Computed values

Compound, Symmetry, System, Functional, Remark, Result, expt.
CsMg4SbAs2, #123, -1% biaxial strain in the (100) plane, r2SCAN, doubtful, effective mass of electrons 0.24 m0, -
Sr2Pt4Ga3Sb, #115, -, r2SCAN, -, EFG tensor eigenvalue V_zz for Sr 1.47 ×10²¹ V/m²; η_Q(Sr) 0.94; absolute value of the nuclear quadrupole coupling constant of strontium 10.8 MHz; Sr NQR frequency ν_NQR (highest line) 1.66 MHz; EFG tensor eigenvalue V_zz for Sb -11.8 ×10²¹ V/m²; η_Q(Sb) 0.00, -
YPO4, #14, -, r2SCAN, -, mean atomic volume 11.3 Å3/atom, YPO4 (I41/amd): volume = 11.90 Å³/atom (diffraction)
BeCd2SSe2, #8, -, PBEsol, -, isotropic aggregate V_S 2.142 km/s; θ_D^el 252.6 K, -
CaHf4Ir5, #123, -, r2SCAN, -, density of electronic states at ε_F 0.58 per eV per atom, -
Ca2PdPt3, #166, -, r2SCAN, -, per-atom electron population of the occupied Pd(4d) states 9.4; occupied Pd 4d band center relative to the Fermi level -3.14 eV; per-atom electron population of the occupied Pt(5d) states 9.2; occupied Pt 5d band center relative to the Fermi level -3.32 eV, -
CrIrO4, #109, -, r2SCAN+U, -, D(E_F) with spin-orbit interaction 0.41 per eV per atom, -
CaCuSbTe3, #11, -, r2SCAN+rVV10, -, hydrostatic pressure coefficient of the energy gap 77.7 meV/GPa; calculated band-gap deformation potential dE_g/d ln V -3.05 eV; calculated change in the smallest direct energy gap per unit volumetric strain -3.29 eV; B 39.3 GPa, -
Li3Sc(BO3)2, #14, -, r2SCAN, -, root mean square displacement (RMSD) of Li along the crystallographic a axis at 298 K 0.111 Å; rms displacement of Li along the b axis at 298 K 0.118 Å; √⟨u_c²⟩ of Li at 298 K 0.115 Å; root mean square displacement (RMSD) of Sc along the crystallographic a axis at 298 K 0.070 Å; rms displacement of Sc along the b axis at 298 K 0.071 Å; √⟨u_c²⟩ of Sc at 298 K 0.071 Å, -
KAl6O2N5, #115, -, r2SCAN+rVV10, -, mass density 3.24 g/cm^3; energy relative to competing phases 68 meV per atom; E_coh 5.74 eV/atom, -
Ca3PtGe3, #12, -, r2SCAN, -, density of electronic states at ε_F 0.27 per eV per atom, -
Ru3Ir2Co, #164, -, r2SCAN, -, mean atomic volume 13.4 Å3/atom, -